Q: What does r2SCAN0 give for monoclinic SrP2O6 [P21/c]?
A: The calculated E_g^dir is 8.74 eV, the theoretical density is 3.30 g/cm^3 and the energy relative to competing phases is -22 meV per atom.
As measured, SrP2O6 (amorphous) has a density of 3.2 g/cm³.

Task: estimate the r2SCAN+rVV10 result for AgInTe2 [Pna21].
Answer: compression modulus 44 GPa
In experiments on AgInTe2 (I-42d), the bulk modulus is 34.01 GPa (powder).

Task: estimate the r2SCAN result for monoclinic Ti-Nb compound TiNb2 [C2/m].
Answer: Drude plasma energy ħΩ_p 4.81 eV, root mean square (RMS) electron velocity on the Fermi surface 3.59 ×10⁵ m/s, product of electrical resistivity ρ and carrier mean free path λ 8.28 ×10⁻¹⁶ Ω m², minimum plasma frequency 3.69 eV, plasma frequency along the direction where it is highest 5.60 eV and ρλ product along the best axis 5.99 ×10⁻¹⁶ Ω m²

Q: What does HSE06 give for Mn3Si [Fm-3m]?
A: The volume is 15 A^3/atom.
Experiment gives it a volume of 11.67 Å³/atom (diffraction).

Q: What does r2SCAN+D3(BJ) give for AgNCO [Cmcm] (-1% biaxial strain in the (100) plane)?
A: The volume is 15 A^3/atom.

Task: estimate the r2SCAN result for hexagonal Sr-Pt-Zn compound SrPtZn [P63/mmc].
Answer: calculated electronic band gap 0.0 eV

Task: estimate the r2SCAN result for trigonal ScAlWO6 (scandium aluminum tungsten oxide) [P-31c].
Answer: orientationally averaged effective hole mass (harmonic average) 0.948 m_e

Task: estimate the r2SCAN result for monoclinic Ba2Ge2Si [C2/m].
Answer: electric field gradient V_zz at Si 4.25 ×10²¹ V/m² and asymmetry parameter of the electric field gradient at Si 0.13

Task: estimate the HSE06 + SOC result for monoclinic LiAsSe2 [Cc].
Answer: undoped Seebeck coefficient at 600 K in the density-of-states scattering model -797 uV/K and undoped Seebeck coefficient at 900 K in the density-of-states scattering model -628 uV/K

Task: estimate the r2SCAN result for orthorhombic La-Cu-Sn compound La3Cu2Sn2(101) [Immm] (La termination above Sn).
Answer: electron work function 2.8 eV

Task: estimate the r2SCAN+rVV10 with HSE06 band edges result for a Ga substitutional on Sn (Ga_Sn) in 1T-SnSe2 [P-3m1] (in the growth that favours it most).
Answer: midgap formation energy 0.99 eV

Q: What does HSE06 give for monoclinic InGaAl6As6BiSb [Cm]?
A: The calculated electronic band gap is 0.6 eV.

Q: What does r2SCAN with HSE06 band edges give for a Sm substitutional on La (Sm_La) in tetragonal LaOF [P4/nmm]?
A: The emission linewidth at 300 K for hole capture by the -1 charge state is 0.57 eV.

Q: What does HSE06 give for rhombohedral CdZn4S2Te3(11-20) [R3m] (8.3 Å film)?
A: The mean nearest-neighbour (NN) spacing is 2.445 Å, the height difference between the highest and lowest nuclei in the film is 7.044 Å and the minimum atomic pair distance r_min is 2.270 Å.

Q: What does PBEsol give for thortveitite-type Lu2Si2O7 (+3% biaxial strain in the (100) plane)?
A: The lowest optical-branch frequency at the BZ center (negative for an imaginary mode) is 90.65 cm-1, the mean high-frequency relative permittivity is 3.309 and the directionally averaged long-wavelength refractive index is 1.819.
In the lab, Lu2Si2O7 (C2/m) shows a refractive index of 1.74 (Ce-doped).

Q: What does r2SCAN+rVV10 give for hexagonal GaSi2Sb [P63mc]?
A: The calculated E_g^dir is 0.30 eV.

Task: estimate the r2SCAN shifted to the HSE06 gap result for monoclinic Ca2OBrF [C2/m].
Answer: E_onset (direct absorption, α = 1/μm) 5.45 eV, calculated optical absorption onset relative to E_g 0.28 eV, E_onset (direct absorption, α = 10/μm) 6.27 eV, α at 589 nm (direct transitions only) 0.00 per μm and ideal solar cell efficiency for a 0.5 μm thick absorber with direct absorption only 0.0 %

Q: What does r2SCAN with HSE06 band edges give for an interstitial H atom (H_i) in monoclinic Na3ScF6 (sodium scandium fluoride) [P21/c] (in the growth that favours it most)?
A: The formation energy at the VBM for charge state +1 is -3.87 eV, the formation energy at the VBM for charge state 0 is 3.41 eV and the formation energy at the VBM for charge state -1 is 8.91 eV.

Q: What does r2SCAN give for EuPdGe [P21/c]?
A: The compression modulus is 56 GPa.

Q: What does r2SCAN + SOC give for FrCuMgSe2 [Cmme]?
A: The SOC-induced valence-band spin splitting is 0.00 meV, the spin-splitting parameter α of the valence band is 0.00 eV Å, the SOC-induced conduction-band spin splitting is 0.00 meV and the conduction-band spin-splitting constant α is 0.00 eV Å.

Task: estimate the vdW-DF2 result for nine-layer rhombohedral BaRuO3.
Answer: formation energy per atom -2.1 eV atom⁻¹

Task: estimate the MACE-MPA-0 (machine-learned potential) result for cubic Hf-Ru-Co-Al compound HfRuCoAl [F-43m].
Answer: compression modulus 190 GPa

Q: What does r2SCAN give for a (101) slab of tetragonal YFe2B2 (yttrium iron boride) [I4/mmm] (a half layer of Y termination above Fe)?
A: The mean in-plane tensile surface stress is 0.0 N/m.

Task: estimate the r2SCAN result for Y3Si4 [Cmcm] (remark: has imaginary modes).
Answer: most negative phonon frequency -76 cm-1 and ω_max 363 cm-1